compound, symmetry, functional, remark, highest-to-lowest directional ratio of lattice thermal conductivity κ_l at 300 K obtained by solving the BTE with HSE06, "lattice thermal conductivity along the least conductive direction at 300 K (BTE, HSE06) [W m-1 K-1]", "average κ_L at 300 K (HSE06, BTE) [W m-1 K-1]", "orientation-averaged phonon thermal conductivity at 300 K for a crystallite size of 50 nm, calculated with the HSE06 hybrid functional [W m-1 K-1]", measured
Cu3Nb2O8, P-1, Boltzmann equation in the hybrid HSE06, without scattering by spins, 2.79, 3.19, 6.54, 4, "thermal conductivity 6.1 W/(m K) (polycrystal, 95% dense, 295 K, xenon flash)"